First-principles data

r2SCAN with HSE06 band edges predicts that interstitial H in SrGeTeO6 [P312] (in the growth that favours it most) has an E_form at the VBM (q = +1) of -2.35 eV, an E_form at the VBM (q = 0) of 1.87 eV and an E_form at the VBM (q = -1) of 5.87 eV. r2SCAN gives melt-quenched amorphous Hf0.67Si0.25La0.08O1.96 (remark: a learned potential made the glass) a dielectric constant κ (static) of 15.253. r2SCAN predicts that Pd2Ag8Au [C2/m] has an ωp of 6.68 eV, an rms electron group velocity at EF of 10.2 ×10⁵ m/s, a product of resistivity and mean free path of 11.7 ×10⁻¹⁶ Ω m², a lowest Drude plasma frequency of 6.58 eV, a plasma frequency along the direction where it is highest of 6.84 eV and a ρ × λ (best axis) of 11.6 ×10⁻¹⁶ Ω m². PET-OMat-S (machine-learned potential) gives BaRhIrSn2 [I-4m2] a C44 of 33.83 GPa, a Voigt-Reuss-Hill Poisson ratio ν_VRH of 0.290, an isotropic aggregate VP of 3.260 km/s, a transverse wave speed cT in a polycrystalline solid of 1.773 km/s and an elastic Debye temperature θD of 202.1 K. Experimentally, SrSiO3 (Pm-3m) has a bulk modulus of 211 GPa (diamond-anvil cell P-V data). r2SCAN gives SrSiO3 [R-3m] a compression modulus of 164 GPa. r2SCAN+rVV10 gives a rhombohedral Sb2TeSe2(0001)/cubic HfO2(111) stack a separation work of 0.309 J m⁻² and a shortest interatomic distance across the interface of 3.20 Å. r2SCAN gives LaYRh2In4 [Amm2] an elastic shear modulus of 29.1 GPa, an elastic modulus of 78.8 GPa, a negative ratio of transverse to axial strain of 0.35, a density of 8.25 g cm⁻³, a K of 89.1 GPa and a universal anisotropic index of 2.8. HSE06 predicts that Zn2GaMg [Pmma] (uniaxial [001] strain of -1%) has a density of states within about 0.2 eV of the Fermi energy of 0.274 states/eV per atom, a strain energy Es of 0.624 meV/atom and a uniaxial stress (tension positive) of -0.928 GPa. r2SCAN gives the Mg-H pair (Mg_Ti–H_i) in anatase TiO2 (remark: the host may rearrange around Mg_Ti–H_i(+2); the host may rearrange around Mg_Ti–H_i(+1)) a (2+/+) charge transition level above the VBM of -0.03 eV. HSE06 gives Nb2MoPd [P4/mmm] a density of states within about 0.2 eV of the Fermi energy of 0.707 states/eV per atom, a mean Fermi velocity ⟨vF⟩ of 4.858 10⁵ m/s, a modulus of rigidity (Hill average) of 59.97 GPa, a polycrystalline Young's modulus (Hill) of 164.4 GPa, a C11 of 331.5 GPa and a C12 of 169.9 GPa. r2SCAN shifted to the HSE06 gap predicts that Y4MgS7 [Cm] has a calculated blueshift of the absorption onset from the bandgap of 0.99 eV, a lowest photon energy with direct absorption coefficient α_dir ≥ 10 μm⁻¹ of 3.67 eV, a direct contribution to the absorption coefficient at 589 nm of 0.00 per μm and an ideal solar conversion efficiency of a 0.5 micron thick PV cell without phonon-assisted absorption of 6.7 %. r2SCAN predicts that OsSb in contact with a-ZrO2 (remark: a learned potential made the glass) has a vacuum work function of the separated metal slab of 4.40 eV and an unrelaxed Wad of 0.152 J m⁻². MACE-MPA-0+D3(BJ) (machine-learned potential) predicts that Ca3BPO3 [P63/mmc] has a softest optical mode frequency at q = 0 (negative if unstable) of 72.85 cm⁻¹. HSE06 + spin-orbit coupling predicts that Ag3Hg2In3Te8 [P-4] has a 300 K conductivity-to-relaxation-time ratio (undoped) of 8.5e-05 ×10¹⁸ per Ω m s, a 600 K conductivity-to-relaxation-time ratio (undoped) of 0.025 ×10¹⁸ per Ω m s and a 900 K conductivity-to-relaxation-time ratio (undoped) of 0.21 ×10¹⁸ per Ω m s. r2SCAN+rVV10 predicts that Fm-3m BaSe(100) on R-3c LaAlO3(01-12) has a separation work of 0.641 J m⁻², a shortest interatomic distance across the interface of 2.59 Å and an interfacial dipole of 0.568 eV. As measured, RbCoF3 (Pm-3m) has a shear modulus of 39.68 GPa (perovskite (cubic), 295 K, Hill average from single-crystal constants, ultrasonic pulse), a Poisson's ratio of 0.287 (cubic perovskite, 295 K, Hill average of single-crystal elastic constants, ultrasonic pulse), a density of 4.757 g/cm³ (perovskite (cubic), 295 K, X-ray) and a bulk modulus of 80.1 GPa (adiabatic). r2SCAN+U gives cubic perovskite RbCoF3 an elastic shear modulus of 41.4 GPa, an elastic modulus of 106 GPa, a negative ratio of transverse to axial strain of 0.28, a density of 4.77 g cm⁻³, a K of 81.2 GPa and a universal anisotropic index of 0.02.